Computed values

formula; space group; case; functional; remark; result; experiment
SiSeS; Ima2; -; GW (G0W0 from r²SCAN); -; computed bandgap energy 4.21 eV; -
HfU2Na2Te6; C2/m; -; r²SCAN+rVV10; -; Fermi-level DOS including spin-orbit effects 0.14 per eV per atom; -
Cu2ThP2; P-3m1; (11-20) slab, 7.9 Å thick layer; hybrid DFT (HSE06); -; "mean NN distance 2.423 Å; geometric slab thickness excluding atomic radii 6.102 Å; min. internuclear distance 2.295 Å"; -
SnPbMg2K4; Amm2; -; DFT (r2SCAN); -; "mean Bader effective charge Q_B of K 0.72 e; mean Bader effective charge Q_B of Mg 1.02 e; mean Bader effective charge Q_B of Pb -2.42 e; mean Bader effective charge Q_B of Sn -2.50 e"; -
Bi2MoZr6; P-62m; -; DFT (r2SCAN); -; "4d orbital population per Zr atom (occupied states) 3.1; DOS-weighted average of E − E_F over occupied Zr 4d states -1.71 eV; 4d orbital population per Mo atom (occupied states) 5.4; DOS-weighted average of E − E_F over occupied Mo 4d states -2.09 eV; 6s orbital population per Bi atom (occupied states) 1.6; DOS-weighted average of E − E_F over occupied Bi 6s states -11.75 eV"; -
cubic TaKO3; -; -; DFT (r2SCAN); -; computed E_g^dir (with SOC) 3.07 eV; smallest direct gap 4.35 eV (single crystal, spectroscopic ellipsometry)
RbSO4F; P-1; -; DFT (r2SCAN); -; "lattice constant a 5.502 Å; cell parameter along the b axis 5.557 Å; c-axis lattice parameter 7.538 Å"; -
Co2MgB2; Fddd; -; DFT (r2SCAN); -; "wavelength of the dip in R(λ) 490 nm; reflectivity at the dip wavelength 40 %"; -
InYO3; P6_3cm; -; r²SCAN+rVV10; -; cohesion energy 6.02 eV atom⁻¹; -
Ga2S3; Cmc2_1; -; r²SCAN+SOC; -; r2SCAN-calculated gap including spin-orbit effects 2.09 eV; Ga2S3 (α, monoclinic, Cc): optical gap 3.44 eV
TiV7O12; P1; -; r²SCAN+U; -; average volume per atom 10.2 Å³/atom; -
BrCl; Cmcm; -1% biaxial strain parallel to (100); r²SCAN+D3(BJ); doubtful: it relaxed to a cell whose proportions differ from the given one's by over 8%; "E_strained − E_unstrained 0.648 meV/atom; mean in-plane stress (negative in compression) -0.365 GPa"; -
ordered GeTe0.875Se0.125; R3m; n-type carriers; PBEsol on HSE06 bands+SOC; Along at least one direction, the mobility isn't converged; "drift mobility at 300 K 780 cm²/Vs; μ_w (300 K) 110 cm²/Vs; diffusivity D (T = 300 K) 20 cm²/s; momentum relaxation time at 300 K 98 fs; conductivity mass (300 K) 0.22 m₀; total density-of-states effective mass at 300 K 0.27 m₀"; -
Ba3MnAs3; Cmce; -; r²SCAN+rVV10; -; "distance between the nearest manganese and arsenic atoms 2.50 Å; distance between the nearest barium and arsenic atoms 3.29 Å; distance between the nearest barium and manganese atoms 3.32 Å"; -
CuBSeS; P-4; -; WC; -; computed minimum direct band gap 1.513 eV; -
V3(P2S6)2; C2; (13-3) surface, ending in 2 P over 2 S and, on the other side, ending in 2 P over V3S10; r²SCAN+rVV10; -; "average surface energy 0.56 J m-2; tensile surface stress averaged over both faces and all in-plane directions 0.5 N/m"; -
KHf2N3; P-3m1; -; DFT (r2SCAN); -; average volume per atom 13.8 Å³/atom; -
MgSrBaSbP; Cmc2_1; T = 300 K; r²SCAN+rVV10; -; "median MFP of heat-carrying phonons 32 nm; κ-weighted median phonon speed 1.9 km s⁻¹; median lifetime of the phonons responsible for heat conduction 17 ps"; -
In2AuNa3; Fd-3m; -; DFT (r2SCAN); -; "ħω_p 2.63 eV; rms electron group velocity at E_F 4.05 ×10⁵ m/s; product of electrical resistivity ρ and carrier mean free path λ 31.7 ×10⁻¹⁶ Ω m²"; -
SmTe2; P4/nmm; -; r²SCAN+rVV10; -; K_0 64 GPa; -
Pb3SeTe2; C2/c; (010) slab, 20.2 Å thick layer; hybrid DFT (HSE06); -; computed minimum direct band gap 0.945 eV; -
AlCu2Sr2; R-3m; -; r²SCAN+rVV10; -; formation energy -0.16 eV atom⁻¹; -
RuMgLaBaO6; F-43m; -; DFT (r2SCAN); -; average volume per atom 12.6 Å³/atom; -
RhCdAgCl6; P-31c; -; DFT (r2SCAN); -; energy separation between the two highest valence bands 0.00 eV; -